DFT results

When CaGa2S4 [Fddd] (at 300 K) is calculated with r²SCAN, the a-axis lattice thermal conductivity of a single 100 nm grain is 2.0 W/m·K, the b-axis κph within one 100 nm crystallite is 1.6 W/m·K and the κL ∥ c (within one 100 nm grain) is 1.0 W/m·K.
We ran PBEsol on Cs2InF5 [P4/mmm] (+1.5% biaxial strain in the (001) plane) and found that its mean atomic volume is 23.7 A^3/atom.
We ran r²SCAN+rVV10 on Zr6CsCI14 [Cmce, no. 64] and found that its main component Vzz of the EFG tensor at Cs is -3.14 ×10²¹ V/m², its ηQ(Cs) is 0.23, its abs(CQ) for Cs is 0.260 MHz, its highest NQR transition frequency for Cs is 0.056 MHz, its main component Vzz of the EFG tensor at C is -0.71 ×10²¹ V/m² and its ηQ(C) is 0.00.
We ran r²SCAN on Ga2AuY [Cmcm, no. 63] and found that its mean atomic volume is 19.1 A^3/atom.
When Ga4AuAg3La2 [P-4m2, no. 115] is calculated with r²SCAN, the volume-normalized absorption cross section of a small nanosphere in water (400–700 nm) is 25 μm²/μm³ and the volume-normalized absorption cross section of a small nanosphere in water (700–1350 nm) is 5.6 μm²/μm³.
We ran HSE06 on Nb2OF8 [P2/c, no. 13] and found that its calculated band gap is 6.38 eV.
We ran r²SCAN+rVV10 on LaSrSbTe [R3m, no. 160] and found that its ΔE_hull is 66 meV per atom, its cohesive energy is 4.58 eV per atom, its density ρ is 5.46 g cm⁻³ and its SOC-corrected formation energy is -1.713 eV per atom.
When Ga2SrSi2O8 feldspar (temp. 300 K) is calculated with r²SCAN, the phonon frequency below which 50% of the heat is carried is 52 cm⁻¹ and the phonon frequency below which 90% of the heat is carried is 200 cm⁻¹.
When VRu [Pmma] is calculated with r²SCAN, the maximum integrated spin magnetization within an atomic sphere is 0.63 μ_B and the ΔE (lowest non-altermagnetic order minus lowest altermagnetic order) is -14 meV per magnetic atom.
We ran r²SCAN+U on AmMnSr2O6 [Fm-3m, no. 225] and found that its ΔE_hull is 64 meV per atom, its density ρ is 7.07 g cm⁻³ and its SOC-corrected formation energy is -2.862 eV per atom.
When Ni3ZrHf [Cmc2_1, no. 36] is calculated with PBEsol, the mean atomic volume is 14.7 A^3/atom.
When Ni2Y2GeSi [P-6m2, no. 187] is calculated with r²SCAN, the saturation magnetization is 0.048 T and the spin polarization at the Fermi level is -32 %.
When Ag7Ir [Fm-3m, no. 225] (P = 3 GPa) is calculated with LDA, the mean density of states in a window of roughly ±0.2 eV centred on EF is 0.406 states/eV per atom.
When FeMnK2C6N6 [Fm-3m, no. 225] is calculated with LDA, the largest atomic spin magnetic moment is 4.720 μ_B.
When V2NiS4 [C2/m, no. 12] is calculated with HISS (remark: doubtful: a missing or small moment may come from starting with too little spin, or none), the calculated band gap is 0.00 eV.
When Fe3CrV8 [C2/m, no. 12] (constrained to the V8CrW3 lattice) is calculated with PBEsol, the mean density of states in a window of roughly ±0.4 eV centred on EF is 1.157 states/eV per atom, the spin polarization around the Fermi energy is 18.58 % and the largest atomic spin magnetic moment is 1.467 μ_B.
When the (10-11) surface of cobalt metal [P6/mmm, no. 191] (9.8 Å slab) is calculated with TM (remark: doubtful: it includes the strain energy of another functional's geometry), the γ_surf is 2.75 J/m². In the lab, Co (Fm-3m) shows a mean surface energy of 1.95 J/m² (solid at melting point).
When Al2Ir2CoMnHf2 [P-4m2, no. 115] is calculated with r²SCAN, the iridium 5d occupation number per atom is 8.0, the occupied Ir 5d band center relative to the Fermi level is -3.49 eV, the aluminum 3p occupation number per atom is 2.5 and the occupied Al 3p band center relative to the Fermi level is -3.71 eV.
When the (0 4 1) surface of Cd2Ag3Ba3 [Cmcm, no. 63] is calculated with r²SCAN, the γ_surf is 0.46 J/m².
When zirconium disulphide [R-3m, no. 166] is calculated with HSE06, the calculated band gap is 1.59 eV. Experiment gives ZrS2 (1T, P-3m1) a band gap of 1.7 eV.
When the (Mg_{Si}–S_{O}) defect complex in α-quartz silicon(IV) oxide [P3_221, no. 154] is calculated with PBE0, the transition level ε(2+/0) measured from the VBM is 3.00 eV, the transition level ε(0/−) measured from the VBM is 4.43 eV and the transition level ε(−/2−) measured from the VBM is 4.82 eV.
When AuAg2CuLi8Sb4 [I-42m, no. 121] is calculated with r²SCAN (remark: without spin-orbit coupling), the calculated band gap is 0.15 eV.
When Rh5Zn6Ga [Immm] is calculated with r²SCAN, the lightness (L*) is 81, the a* is 0.00, the CIE b* is 6 and the chroma in the CIE L*a*b* colour space is 6.
We ran r²SCAN+rVV10 and r²SCAN on magnesium selenide [R3m, no. 160] and found that its C11 is 75.9 GPa, its C12 is 42.5 GPa, its C13 is 35.4 GPa, its C33 is 80.1 GPa, its C44 is 15.1 GPa and its C14 is 2.6 GPa.
When the (1 0 0) surface of Sn2GaIn6 [C2/m, no. 12] (12.4 Å slab) is calculated with BEEF-vdW (remark: doubtful), the mean density of states in a window of roughly ±0.2 eV centred on EF is 0.459 states/eV per atom.
When AgPt6KB2 [P6/mmm, no. 191] is calculated with r²SCAN, the average Bader volume of K is 13.6 Å³, the average Bader volume of Pt is 18.2 Å³, the average Bader volume of Ag is 16.5 Å³ and the average Bader volume of B is 6.0 Å³.
We ran r²SCAN + spin-orbit coupling on Pd3Cs2S4 [Fmmm, no. 69] (remark: The undoped crystal's own electrons and holes change the coefficient by 10 μV/K or more up to 10¹⁸ per cm³ at 900 K, and the second set's often at heavier doping and lower temperature too. Those values hang on the gap, and on giving electrons and holes the same relaxation time. r2SCAN usually makes a gap too narrow. HSE06 gives these bands a gap of 2.35 eV) and found that its Seebeck coefficient S (undoped, DOS scattering, 900 K) is -627 μV/K.
When C10H9CdNO8 [P-1, no. 2] is calculated with HSE06, the calculated band gap is 4.12 eV.
We ran r²SCAN on the (1 1 1) surface of NiSmB4 [Pbam, no. 55] (spin-unpolarized) and found that its electron work function is 3.13 eV.
When MgNiTi(PO4)3 [R3c] is calculated with r²SCAN+U, the average Bader charge of Mg is 1.80 e, the average Bader charge of Ni is 1.57 e, the average Bader charge of Ti is 2.48 e, the average Bader charge of P is 3.90 e and the average Bader charge of O is -1.46 e.
We ran r²SCAN on Ta5Nb6Pt [Immm] and found that its total DOS at the Fermi energy calculated with SOC is 0.92 per eV per atom and its E_coh with spin-orbit coupling is 6.88 eV per atom.
We ran r²SCAN with HSE06 band edges on chromium monosilicide/InGaP2(001) (remark: this method failed a lab check: a barrier's change between two contacts on one III–V crystal; this method failed a lab check: a barrier's change between two nitrides or other such compounds on Si or Ge) and found that its electron Schottky barrier is 0.812 eV and its hole Schottky barrier is 0.921 eV.